Laboratory data

compound	unit cell volume (experimental) [Å³]
PtSb (NiAs type, P63/mmc, 4 atoms per cell)	81
VO2 (C2/m, 24 atoms per cell, diffraction)	274
KNaC2 (Pnma, 16 atoms per cell, 295 K, powder XRD)	310
ZnSe (zincblende, F-43m, 8 atoms per cell, 300 K)	182
H14PtC6I2N2O2 (P212121, 108 atoms per cell, 100 K, diffraction)	1350
ZrV2 (C15, Fd-3m, 24 atoms per cell, X-ray diffraction)	412
Nb3Te4 (P63/m, Z = 2, diffraction)	360
SrHg (B2, Pm-3m, Z = 1)	62
CuTi3 (CuTi3 type, P4/mmm, 4 atoms per cell)	62
C2H3O2N5 (P212121, Z = 4, 293 K, diffraction)	471
PrNi5Sn (P63/mmc, Z = 4, 76 K, neutron powder diffraction)	412
NaLi2H4S2NO8 (C2, 108 atoms per cell, 173 K, diffraction)	1130
Ga3Ho (ε, Cu3Au type, Pm-3m, 4 atoms per cell)	76
C3H4O4N8 (P-1, 38 atoms per cell, 293 K, diffraction)	412
SiC (15R, R3m, hexagonal axes, 30 atoms per cell)	308
AlIr (Pm-3m, Z = 1, polycrystal, X-ray diffraction)	27